With DFT-r2SCAN, we obtain for Ni7PtGe8(110) (space group P-1, No. 2) (spin polarization neglected) a surface energy per unit area of 1.38 J/m^2. With DFT-HSE06, we obtain for SnPtS4 (space group P-4m2) a calculated band gap of 2.27 eV. With DFT-r2SCAN, we obtain for Hf4MoIr3 (space group I4/mmm) an interband contribution to ε2 at 0.5 eV of 28, an interband contribution to ε2 at 0.75 eV of 33, an interband contribution to ε2 at 1 eV of 28, an interband contribution to ε2 at 1.25 eV of 25, an interband contribution to ε2 at 1.5 eV of 23 and an interband contribution to ε2 at 2 eV of 21. Calculations on IrPtZn4Ge2 (space group P-6m2) with DFT-r2SCAN yield a plasma frequency ωp of 4.60 eV, an RMS Fermi velocity of 8.72 ×10⁵ m/s, an electrical resistivity times electron MFP of 23.8 ×10⁻¹⁶ Ω m², a plasma frequency along the direction where it is lowest of 1.57 eV, a plasma frequency along the direction where it is highest of 5.52 eV and a ρ × λ (best axis) of 16.9 ×10⁻¹⁶ Ω m². Calculations on Zn2SiO4 (space group I-42d) with first-order quasi-harmonic phonons in HSE06 (with r²SCAN's k-mesh correction) yield a HSE06 equilibrium volume at 300 K with phonon contributions of 11.51 Å³ per atom and a HSE06 share of the thermal expansion from γ > 0 modes offset by γ < 0 modes at 300 K of 30 %. Measurements on Zn2SiO4 (R-3) find a volume of 12.52 Å³/atom (diffraction). With DFT (LDA), we obtain for RuPdAl2 (space group Fm-3m) an enthalpy of formation of -0.84 eV per atom. Calculations on electrons in Mg6CdZnO8 (space group P4/mmm) with r²SCAN+SOC yield a 600 K Seebeck coefficient when doped to 1e+18 carriers per cubic centimeter of -428 μV/K, a 600 K Seebeck coefficient when doped to 1e+19 carriers per cubic centimeter of -236 μV/K and a 600 K Seebeck coefficient when doped to 1e+20 carriers per cubic centimeter of -82 μV/K. With r²SCAN+rVV10, we obtain for ZrAl3 (101) [I4/mmm] on a ZrO2 (110) [Fm-3m] substrate a smallest cross-interface atomic separation of 1.78 Å and an interface dipole of 2.40 eV.